First-principles data

monoclinic ordered Sn$_{0.5}$Ge$_{0.5}$S$_{0.5}$Se$_{0.5}$ (P2$_1$/m, no. 11), (001) biaxial strain, ε = -1%; r²SCAN+rVV10; atomic volume 23.9 Å3/atom
cubic Ca$_6$Cd$_2$N (Fm$\bar{3}$m, no. 225), (111) biaxial strain, ε = +0.5%; HSE06; atomic volume 29.5 Å3/atom
monoclinic Ga$_7$Al$_{24}$AsN$_{32}$ (Cm, no. 8); r²SCANh; atomic volume 10.7 Å3/atom
C9H8MgN2O6 (Cc); r²SCAN+rVV10; atomic volume 9.4 Å3/atom
monoclinic VAu$_4$ (C2/m, no. 12); PBEsol; atomic volume 16.4 Å3/atom
InGa2N3 (Imm2), at 2.5 GPa; PBEsol; atomic volume 12.4 Å3/atom
tetragonal Ti$_2$N$_2$O (I4/mmm, no. 139); PET-MAD-S 1.6 (machine-learned potential); atomic volume 14.1 Å3/atom
NaGaSTe (P-3m1); LDA; atomic volume 24.6 Å3/atom
pyrite-type PdSe$_2$; PBEsol; atomic volume 19.4 Å3/atom; vs observed: PdSe2 (Pbca): volume = 21.20 Å³/atom (diffraction)
hexagonal CsTi$_9$AlSn$_2$Sb$_4$ (P$\bar{6}$m2, no. 187); r²SCAN+rVV10; atomic volume 23.3 Å3/atom
tetragonal SrRu$_2$B$_2$ (I4/mmm, no. 139); r2SCAN; atomic volume 16.8 Å3/atom
monoclinic C$_7$H$_5$F$_2$NO (P2$_1$, no. 4), 4 GPa; r²SCAN+D3(BJ); atomic volume 8.3 Å3/atom; vs observed: C7H5F2NO (P21) at ambient pressure: volume = 10.34 Å³/atom (123 K, diffraction)
tetragonal NaAg$_4$Br$_5$ (I4/mmm, no. 139), (001) biaxial strain, ε = -0.8%; PBEsol; atomic volume 23.1 Å3/atom
rhombohedral CsBrF$_6$ (R$\bar{3}$m, no. 166), (11$\bar{2}$0) biaxial strain, ε = +2.25%; PBEsol; atomic volume 19.9 Å3/atom; vs observed: unstrained CsBrF6 (R-3): volume = 17.48 Å³/atom (diffraction)
monoclinic Sn$_2$Si$_3$Se$_6$ (C2, no. 5); WC; atomic volume 23.9 Å3/atom
Lu0.75Sc0.25Ag4 (I4/m), random alloy; r2SCAN; atomic volume 18.4 Å3/atom
V2S3 (C2/c); r2SCAN; atomic volume 17.2 Å3/atom
rhombohedral ordered Rb$_{0.5}$K$_{0.5}$VCl$_4$ (R$\bar{3}$, no. 148); r²SCAN+U+rVV10; atomic volume 29.5 Å3/atom
monoclinic SrAl$_2$SnS$_6$ (C2/c, no. 15); r²SCAN+rVV10; atomic volume 22.5 Å3/atom
tetragonal TiRhAg$_2$ (I4/mmm, no. 139), 4.5 GPa; r2SCAN; atomic volume 15.2 Å3/atom
BaSr4 (R-3m); r2SCAN; atomic volume 59.1 Å3/atom
tetragonal V$_2$MoRh (P4/mmm, no. 123); r2SCAN; atomic volume 13.9 Å3/atom
tetragonal Ba$_2$ZnAl (P4/mmm, no. 123); mBEEF; atomic volume 36.2 Å3/atom
tetragonal ZrGe$_2$O$_6$ (P4$_2$/mnm, no. 136); r2SCAN; atomic volume 10.5 Å3/atom